{"compound": "ScAs₃S₆", "space_group": "P1, #1", "method": "r2SCAN+rVV10", "volume [A^3/atom]": 24.6}
{"compound": "Mo2N", "space_group": "I41/amd", "method": "vdW-DF-cx", "volume [A^3/atom]": 11.9, "experiment": "volume = 11.76 Å³/atom (diffraction)"}
{"compound": "ZnCoAs₂O₇", "space_group": "P2₁/c, #14", "method": "r2SCAN+U", "volume [A^3/atom]": 12.2}
{"compound": "CaNpO2(SeO3)2", "space_group": "P-1", "method": "r2SCAN+U", "volume [A^3/atom]": 15.3}
{"compound": "pyrite-type GeN2", "space_group": "Pa-3", "system": "+1.5% biaxial strain in the (001) plane", "method": "PBEsol", "volume [A^3/atom]": 8.8}
{"compound": "HgZn3Te4", "space_group": "Pmn21", "method": "r2SCAN", "volume [A^3/atom]": 30.1}
{"compound": "Cd2Sn2AsP2Sb", "space_group": "C2", "method": "r2SCAN", "volume [A^3/atom]": 28.4}
{"compound": "Sr3TiGeO7", "space_group": "I4mm", "method": "PBEsol", "volume [A^3/atom]": 12.4}
{"compound": "Au₂InSn", "space_group": "Pmmn, #59", "method": "r2SCAN", "volume [A^3/atom]": 22.5}
{"compound": "ordered YAgSe₁.₅S₀.₅", "space_group": "Cm, #8", "method": "optB88-vdW", "volume [A^3/atom]": 25.6}
{"compound": "Ti₄Cr₂Ge₃C₃", "space_group": "C2/c, #15", "method": "r2SCAN", "volume [A^3/atom]": 12.7}
{"compound": "Hf2Ir", "space_group": "I4/mcm", "method": "PBEsol", "volume [A^3/atom]": 19.4}